With PBEsol, we obtain for rutile ruthenium oxide an atomic volume of 10.3 Å³ per atom. In experiments on it, the volume is 10.45 Å³/atom (diffraction).
With r²SCAN+rVV10, we obtain for cubic zinc polonide (F-43m) an atomic volume of 31.1 Å³ per atom. As measured, it has a volume of 31.39 Å³/atom (diffraction).
With r²SCAN+rVV10, we obtain for tetragonal ordered Cd0.5Zn0.5S (I-42d) an atomic volume of 22.0 Å³ per atom.
Calculations on monoclinic CoAl5 intermetallic (P2/m) with PBE yield an atomic volume of 14.7 Å³ per atom.
Calculations on scheelite-type CaMoO4 (I41/a) with PBE yield an atomic volume of 13.5 Å³ per atom. Experiment gives it a volume of 12.99 Å³/atom (298 K, diffraction).
Calculations on orthorhombic ScNiGa2 intermetallic (Cmcm) with r2SCAN yield an atomic volume of 15.3 Å³ per atom. Experimentally, it has a volume of 15.59 Å³/atom (diffraction).
With PBEsol, we obtain for rhombohedral BaSr2Al3Ge3H3 (R3) an atomic volume of 19.4 Å³ per atom.
Calculations on yellow-phase CsSnI3 (Pnma) with r²SCAN+rVV10 yield an atomic volume of 43.3 Å³ per atom. When it is measured, the volume is 43.59 Å³/atom (300 K, diffraction).